At the PBEsol level, AgFeSnSe4 (Imma, #74) (-1% biaxial strain in the (001) plane) shows a volume of 21.8 Å³/atom.
According to r²SCAN, ThCo2Sn2 (P4/nmm, #129) has a volume of 19.9 Å³/atom.
At the r²SCAN level, Pt4Cu2In2B (I4/mmm, #139) shows a volume of 14.8 Å³/atom.
According to r²SCAN+rVV10, Ba2Sn2S5 (C2/m, #12) has a volume of 28.2 Å³/atom.
At the r²SCAN level, Ca(OH)At (C2/m, #12) shows a volume of 22.4 Å³/atom.
At the PBEsol level, ScSeF (P6_3/mmc, #194) shows a volume of 15.5 Å³/atom.
According to r²SCAN+rVV10, BiO(IO3) (Pca2_1, #29) has a volume of 14.7 Å³/atom. Measurements on it find a volume of 14.96 Å³/atom (296 K, diffraction).
According to r²SCAN, Mg2Ag3Au4 (C2/m, #12) has a volume of 17.3 Å³/atom.